DFT results

- ZnCdHfGeO$_{6}$ (R3): HSE06 hybrid DFT theoretical lowest direct bandgap 4.031 eV
- Mg3CAs (Pm-3m): DFT (PBE) formation energy per atom -0.06 eV per atom
- wolframite InTaO$_{4}$ (P2/c): r²SCANh theoretical bandgap 5.18 eV
- AcTiO3 (R-3c): r2SCAN meta-GGA D$_{calc}$ 8.31 g/cm^3, energy above the convex hull of competing phases -28 meV/atom, cohesive energy (E$_{coh}$) 6.86 eV per atom, density of states at the Fermi level 0.31 per eV per atom
- AgI$_{2}$ (R$\bar{3}$m): DFT (PBE) volume per atom 43.9 Å³/atom
- D022 TiAl$_{3}$, (001) biaxial strain, ε$_{∥}$ = +1.5%, ε$_{⊥}$ = 0: DFT (PBEsol) wavenumber of the lowest-lying optical phonon at the Brillouin zone centre (negative if imaginary) 195.3 cm⁻¹, phonon contribution to the basal-plane electrical resistivity at 300 K 11.40 μΩ cm, phonon contribution to the c-axis resistivity at 300 K 11.95 μΩ cm, electron-phonon coupling constant λ 0.176, electron mean free path at 300 K 13.39 nm; vs measured: TiAl3 (I4/mmm): resistivity 20 μΩ cm (film, approximate value)
- FeNbO4 (P-421m): r²SCAN+U volume per atom 11.1 Å³/atom; vs measured: FeNbO4 (P2/c): volume 10.82 Å³/atom (diffraction)
- Li$_{2}$CdSi (P2/m): r2SCAN meta-GGA net spin moment 0.00 μ_B/atom
- Tl$_{2}$BiF$_{5}$ (Amm2): r²SCAN+rVV10 volume per atom 18.4 Å³/atom
- ordered Zr$_{0.5}$Ti$_{0.5}$N (P$\bar{6}$m2): r2SCAN meta-GGA intrinsic resistivity at 300 K 20.6 μΩ cm
- ordered Zr$_{0.5}$Ti$_{0.5}$Be$_{2}$ (F$\bar{4}$3m), treated as non-magnetic: r2SCAN meta-GGA volume per atom 12.0 Å³/atom
- RhRu (P3m1): DFT (PBEsol) theoretical bandgap 0.00 eV
- ordered Ge$_{0.625}$Sn$_{0.375}$ (P3m1), under uniaxial strain of -3.6% in the [0001] direction: GFN1-xTB (tight binding) volume per atom 26.9 Å³/atom
- K$_{2}$TaBr$_{6}$ (P2$_{1}$/c): r²SCAN+rVV10 theoretical bandgap 0.34 eV
- Na$_{4}$BaP$_{2}$ (R$\bar{3}$m): r²SCAN+rVV10 D$_{calc}$ 2.77 g/cm^3, energy above the convex hull of competing phases 19 meV/atom, cohesive energy (E$_{coh}$) 2.65 eV per atom
- cubic double perovskite Sr$_{2}$AlSbO$_{6}$: r2SCAN meta-GGA formation energy per atom -2.79 eV per atom
- ScTa$_{3}$ (Fm$\bar{3}$m): r2SCAN meta-GGA theoretical bandgap 0.00 eV
- VP$_{2}$ (C2/m), treated as non-magnetic: r2SCAN meta-GGA volume per atom 13.6 Å³/atom
- monoclinic TiO (C2/m): r²SCAN+U formation energy per atom -2.60 eV per atom; vs measured: formation enthalpy -542.7 kJ/mol (monoclinic, 298 K)
- Er$_{3}$GaS$_{6}$ (Cmc2$_{1}$), temperature: 300: Boltzmann equation in r²SCAN BTE-calculated mean phonon thermal conductivity κ$_{ph}$ at 300 K using the r²SCAN functional 3.18 W/(m·K), lattice thermal conductivity along the least conductive direction at 300 K (BTE, r2SCAN) 2.57 W/(m·K), max-to-min anisotropy ratio of the phonon thermal conductivity at 300 K from r²SCAN BTE calculations 1.38, mean fractional phonon linewidth ⟨Γ/ω⟩ at T = 300 K from r²SCAN 1.6 %, proportion of the phonon thermal conductivity due to interband tunnelling at 300 K in r2SCAN 7 %
- CaBeC (P4/nmm): r2SCAN meta-GGA volume per atom 14.5 Å³/atom
- Pt$_{2}$ZrAl (P6$_{3}$/mmc): r2SCAN meta-GGA D$_{calc}$ 12.30 g/cm^3, energy above the convex hull of competing phases -53 meV/atom, cohesive energy (E$_{coh}$) 6.40 eV per atom, density of states at the Fermi level 0.57 per eV per atom
- Rb$_{2}$Mn$_{3}$SnAs$_{4}$ (Cm): r²SCAN+rVV10 maximum local magnetic moment 3.99 Bohr magnetons, net magnetization 0.00 T, magnetic energy difference ΔE = E$_{other}$ − E$_{FM}$ (lowest-energy other order) -335.8 meV per magnetic atom
- ScAlCO (R-3m), temperature: 300: Boltzmann equation in PET-MAD, on a structure that the potential relaxed and DFT didn't relative weight of the Wigner coherence term in κ$_{lat}$ at 300 K (BTE with an ML interatomic potential) 1 %, Γ$_{4ph}$/Γ$_{total}$ of heat-carrying modes (300 K, BTE, ML potential) 6 %, MLIP-BTE mean free path Λ$_{50}$ at 50% thermal conductivity accumulation at 300 K 39.0 nm
- La$_{2}$Au$_{6}$Si$_{3}$ (P$\bar{6}$2m): r2SCAN meta-GGA formation energy per atom -0.64 eV per atom
- Rh$_{3}$Sn (Pm$\bar{3}$m): r2SCAN meta-GGA formation energy per atom -0.24 eV per atom
- Mo$_{3}$P (I$\bar{4}$2m): r²SCAN, from the Fermi surface ⟨ħω_p⟩ 2.62 eV
- Li$_{2}$SiN$_{2}$ (I4/mmm): GW (G₀W₀@PBE) theoretical lowest direct bandgap 3.195 eV
- Pt$_{2}$Al (P6$_{3}$/mmc): EAM (force field) (remark: doubtful: it relaxed to a cell whose proportions differ from the given one's by over 8%) Voigt–Reuss–Hill shear modulus 17.58 GPa, isotropic Young's modulus in the Voigt–Reuss–Hill (VRH) scheme 50.81 GPa, ν (Hill average) 0.446, longitudinal acoustic velocity (polycrystalline average) 3.459 km s⁻¹, speed of sound (shear waves, polycrystal) 1.084 km s⁻¹, Debye temperature from elastic constants 147.6 K
- β-AgI (P63mc), at 1 GPa: r2SCAN meta-GGA wavenumber of the lowest-lying optical phonon at the Brillouin zone centre (negative if imaginary) 14.15 cm⁻¹
- Si, doped with 10^20.42 cm⁻³ B, grown at 1200 °C: VASP (PBEsol) log10 hole carrier concentration (cm-3) 20.42, acceptor binding energy 0.0263 eV, dopant supersaturation 0.0855 eV
- tetragonal PbTiO3 (P4mm): r2SCAN meta-GGA net spin moment 0.00 μ_B/atom